HSE06 run on K2MgI4 (Cmmm) finished: calculated direct band gap = 4.23 eV
r2SCAN run on tetragonal Cu2MgSiS4 (I-4) finished: calculated direct band gap = 2.22 eV; vs experimental value: Cu2MgSiS4 (orthorhombic, Pmn21): band gap 3.2 eV
r²SCAN+rVV10 run on CsVSe2 (P-1) finished: calculated direct band gap = 0.51 eV
PBE run on orthorhombic MgH2P2O5 (Fdd2) finished: calculated direct band gap = 6.05 eV
r2SCAN run on cubic GdAuSn (F-43m) finished: calculated direct band gap = 0.70 eV
r2SCAN run on orthorhombic MgGeO3 (Ibca) finished: calculated direct band gap = 3.36 eV; vs experimental value: MgGeO3 (Pbca): optical gap 5.68 eV (polycrystal, 295 K, diffuse reflectance)
HSE06 run on orthorhombic NbSBr (Imm2) finished: calculated direct band gap = 0.85 eV
HSE06 run on cubic AcPdSb (F-43m) finished: calculated direct band gap = 1.29 eV
HSE06 run on HgAu2O4 (I41/a) finished: calculated direct band gap = 2.15 eV
HSE06 run on cubic PbBr2 (Fm-3m) finished: calculated direct band gap = 3.85 eV; vs experimental value: PbBr2 (Pnma): optical gap 3.97 eV (8 K, polarized reflectance)
HSE06 run on trigonal WHg2P2S2 (P3m1) finished: calculated direct band gap = 0.61 eV
HSE06 run on cubic Li3NbO4 (I-43m) finished: calculated direct band gap = 5.50 eV